DFT results

Within DFT-PBEsol, B2 ScRh (space group Pm3̄m) is found to have a Cp at room temperature of 47.28 J/(mol K) and an absolute entropy at 298.15 K of 62.50 J/(mol K). Within a learned potential, harmonic, at constant volume, on a structure that the potential relaxed and DFT didn't, the cesium palladium gold hydride Cs₆PdAu₄H₁₈ (space group I4/mmm) is found to have a constant-volume heat capacity CV at 298 K (MLIP, harmonic approximation) of 415 J/(mol K). intermetallic NbRu₂Al (space group Fm3̄m) was studied in DFT-PBEsol, where its lowest zone-center optical phonon frequency (negative if imaginary) equals 203.4 cm⁻¹, its αV/3 (300 K) equals 6.083 ×10⁻⁶ K⁻¹, its average Grüneisen parameter at room temperature equals 1.748, its Cp at room temperature equals 91.32 J/(mol K) and its absolute entropy at 298.15 K equals 103.16 J/(mol K). Within PBEsol, harmonic, at constant volume, SrRh2Ge2 (space group I4/mmm) (element: Ge) is found to have a harmonic lattice specific heat at 298 K computed with the PBEsol functional of 117.5 J/(mol K). HfNbC2 (space group P4/mmm) was studied in PET-OMAD-S (machine-learned potential), where its lowest zone-center optical phonon frequency (negative if imaginary) equals 178.2 cm⁻¹, its αV/3 (300 K) equals 6.453 ×10⁻⁶ K⁻¹, its basal-plane linear expansion coefficient α⊥ at room temperature equals 6.768 ×10⁻⁶ K⁻¹, its αc at room temperature equals 5.825 ×10⁻⁶ K⁻¹, its average Grüneisen parameter at room temperature equals 1.825 and its Cp at room temperature equals 75.84 J/(mol K). tetragonal YC₂ was studied in PBEsol, harmonic, at constant volume, where its harmonic lattice specific heat at 298 K computed with the PBEsol functional equals 55.8 J/(mol K). Measurements on Li (Im-3m) find a linear thermal expansion coefficient of 45 10⁻⁶/K (298 K), a Grüneisen parameter of 0.9 (298 K), a heat capacity of 24.2 J/(mol K) (298 K, given as Cv) and a standard entropy of 29.1 J/(mol K) (298.15 K, evaluated compilation). Within DFT-PBE, fcc Li is found to have an αV/3 (300 K) of 38.44 ×10⁻⁶ K⁻¹, an average Grüneisen parameter at room temperature of 0.852, a Cp at room temperature of 23.63 J/(mol K) and an absolute entropy at 298.15 K of 26.83 J/(mol K). GaAlPSb (space group P3m1) was studied in DFT-PBEsol, where its absolute entropy at 298.15 K equals 121.36 J/(mol K). Within PET-OMAD-S (machine-learned potential), pyrite-type RhSe₂ is found to have a lowest zone-center optical phonon frequency (negative if imaginary) of 85.29 cm⁻¹, an αV/3 (300 K) of 10.13 ×10⁻⁶ K⁻¹, an average Grüneisen parameter at room temperature of 1.731, a Cp at room temperature of 72.15 J/(mol K) and an absolute entropy at 298.15 K of 101.28 J/(mol K). Measurements on SnO2 (P42/mnm) find a linear thermal expansion coefficient of 4 10⁻⁶/K (298 to 623 K), a linear thermal expansion coefficient of 4 10⁻⁶/K (in the basal plane, 295 K), a linear thermal expansion coefficient of 3.7 10⁻⁶/K (rutile, along c), a Grüneisen parameter of 0.88 and a heat capacity of 52.6 J/(mol K) (tetragonal, 298 K). rutile SnO2 (space group P42/mnm) was studied in PET-OMAD-S (machine-learned potential), where its lowest zone-center optical phonon frequency (negative if imaginary) equals 54.51 cm⁻¹, its αV/3 (300 K) equals 3.719 ×10⁻⁶ K⁻¹, its basal-plane linear expansion coefficient α⊥ at room temperature equals 4.153 ×10⁻⁶ K⁻¹, its αc at room temperature equals 2.850 ×10⁻⁶ K⁻¹, its average Grüneisen parameter at room temperature equals 0.772 and its Cp at room temperature equals 56.85 J/(mol K). the lithium mercury sulfide Li₈Hg₃S₆ (space group C2) was studied in PET-MAD, harmonic (on a structure that the potential relaxed and DFT didn't), where its ω_upper/ω_lower of the lowest phonon gap (MLIP, 1 if none) equals 1, its vibrational zero-point energy calculated with a machine learning force field equals 45.7 meV/atom, its harmonic lattice entropy at 298 K from ML force field phonons equals 481 J/(mol K) and its constant-volume heat capacity CV at 298 K (MLIP, harmonic approximation) equals 369 J/(mol K). Within PET-MAD, harmonic, at constant volume, on a structure that the potential relaxed and DFT didn't, ThBN (space group Cmcm) (element: B) is found to have a constant-volume heat capacity CV at 298 K (MLIP, harmonic approximation) of 55.2 J/(mol K). Within PBEsol, quasi-harmonic to first order, at constant pressure, with the electrons' part, if any, BaTaNbO6 (space group P3c1) is found to have a heat capacity at constant pressure at 300 K by PBEsol of 173.7 J/(mol K). the scandium aluminum silicide ScAlSi (space group Cmcm) was studied in PBEsol, quasi-harmonic to first order, at constant pressure, where its heat capacity at constant pressure at 300 K by PBEsol equals 67.8 J/(mol K). In experiments on FeO(OH) (goethite, Pnma), the heat capacity is 74.32 J/(mol K). epsilon-FeO(OH) (space group Pmn2₁) was studied in a learned potential, quasi-harmonic to first order, at constant pressure, on a structure that the potential relaxed and DFT didn't, where its constant-pressure heat capacity at room temperature from a machine-learning potential equals 61.2 J/(mol K). Within a learned potential, quasi-harmonic to first order, at constant pressure, on a structure that the potential relaxed and DFT didn't, intermetallic ErGa₃ (space group Pm3̄m) is found to have a constant-pressure heat capacity at room temperature from a machine-learning potential of 99.2 J/(mol K).